DFT results

AlB2-type MgB2 [P6/mmm] by PET-OMAD-S (machine-learned potential) → volume 9 A^3/atom [experimental value: volume 9.68 Å³/atom (diffraction)]